Calculated properties

Calculations on trigonal BaLuO$_6$Cl (space group No. 149) with r²SCAN+D4 yield a wavenumber of the lowest-lying optical phonon at the Brillouin zone centre (negative if imaginary) of -50.53 cm⁻¹, a mean high-frequency relative permittivity of 3.545 and an orientationally averaged refractive index in the long-wavelength limit of 1.883. With PBEsol, we obtain for triclinic Au$_2$HPS$_4$ (space group No. 1) ((001)-plane biaxial strain: +3%, cell clamped out of plane) a wavenumber of the lowest-lying optical phonon at the Brillouin zone centre (negative if imaginary) of 42.47 cm⁻¹, a mean high-frequency relative permittivity of 5.774 and an orientationally averaged refractive index in the long-wavelength limit of 2.403. With PET-OMat-S (machine-learned potential), we obtain for trigonal YZr$_3$Al$_8$ (space group No. 156) a wavenumber of the lowest-lying optical phonon at the Brillouin zone centre (negative if imaginary) of 116.2 cm⁻¹. Calculations on monoclinic TaWSe$_3$S (space group No. 6) with rVV10 yield a wavenumber of the lowest-lying optical phonon at the Brillouin zone centre (negative if imaginary) of 61.45 cm⁻¹. With rigid-ion Morse (force field), we obtain for tetragonal BaCu$_2$O$_2$ (space group No. 141) (sheared by +1.5% between the [100] and [001] axes) (remark: doubtful: it relaxed to a cell whose proportions differ from the given one's by over 8%) a wavenumber of the lowest-lying optical phonon at the Brillouin zone centre (negative if imaginary) of -38.61 cm⁻¹. Calculations on trigonal NaScTe$_2$ (space group No. 164) with PET-OMAD-S (machine-learned potential) yield a wavenumber of the lowest-lying optical phonon at the Brillouin zone centre (negative if imaginary) of 92.09 cm⁻¹. With r2SCAN, we obtain for Al3BN3P (space group P3m1) (on the lattice of Ga3BN3P) a wavenumber of the lowest-lying optical phonon at the Brillouin zone centre (negative if imaginary) of 146.7 cm⁻¹. With LDA, we obtain for orthorhombic Ge$_2$Se (space group No. 63) (external pressure of 2 GPa) a wavenumber of the lowest-lying optical phonon at the Brillouin zone centre (negative if imaginary) of 43.31 cm⁻¹. Calculations on β-GaS (space group P63/mmc) (started as P63/mmc) with rev-vdW-DF2 yield a wavenumber of the lowest-lying optical phonon at the Brillouin zone centre (negative if imaginary) of 24.07 cm⁻¹, a mean κ$_{lat}$ (T = 300 K) of 20.61 W m-1 K-1, a lattice thermal conductivity perpendicular to the c axis at 300 K of 30.00 W m-1 K-1 and a lattice thermal conductivity (κ$_{xx}$ + κ$_{yy}$ + κ$_{zz}$)/3 at 300 K with one isotope per element of 21.95 W m-1 K-1. When it is measured, the thermal conductivity is 10 W/(m K) (single crystal, in the basal plane, 295 K, steady-state heat flow). With r2SCAN, we obtain for monoclinic Sc$_2$AlN$_3$ (space group No. 12) a wavenumber of the lowest-lying optical phonon at the Brillouin zone centre (negative if imaginary) of 89.28 cm⁻¹. With SevenNet-l3i5 (machine-learned potential), we obtain for BaTiPb2O6 (space group P4mm) a wavenumber of the lowest-lying optical phonon at the Brillouin zone centre (negative if imaginary) of -84.84 cm⁻¹. Calculations on trigonal LuCuSSe (space group No. 156) with PBEsol yield a wavenumber of the lowest-lying optical phonon at the Brillouin zone centre (negative if imaginary) of 79.98 cm⁻¹, a mean κ$_{lat}$ (T = 300 K) of 4.947 W m-1 K-1, a lattice thermal conductivity perpendicular to the c axis at 300 K of 5.558 W m-1 K-1, a c-axis lattice thermal conductivity at 300 K of 3.725 W m-1 K-1 and a lattice thermal conductivity (κ$_{xx}$ + κ$_{yy}$ + κ$_{zz}$)/3 at 300 K with one isotope per element of 4.966 W m-1 K-1. With r2SCAN, we obtain for monoclinic ordered Zn$_{0.2}$Cd$_{0.8}$S$_{0.2}$Se$_{0.2}$Te$_{0.6}$ (space group No. 8) (in the Mg$_4$ZnSSeTe$_3$ lattice) a wavenumber of the lowest-lying optical phonon at the Brillouin zone centre (negative if imaginary) of 28.61 cm⁻¹. With MACE-MPA-0 (machine-learned potential), we obtain for rhombohedral Au$_5$Ge (space group No. 155) a wavenumber of the lowest-lying optical phonon at the Brillouin zone centre (negative if imaginary) of 13.05 cm⁻¹. With PBEsol, we obtain for hexagonal WTi$_2$C$_2$Si (space group No. 194) a wavenumber of the lowest-lying optical phonon at the Brillouin zone centre (negative if imaginary) of 65.49 cm⁻¹, a basal-plane ρ$_e$-ph at 300 K of 23.05 μΩ cm, a c-axis electron-phonon resistivity at 300 K of 29.38 μΩ cm, an EPC constant λ of 0.685 and a conduction-electron mean free path at 300 K of 4.652 nm. Calculations on orthorhombic BN (space group No. 42) with r²SCAN+rVV10 yield a wavenumber of the lowest-lying optical phonon at the Brillouin zone centre (negative if imaginary) of 767.2 cm⁻¹.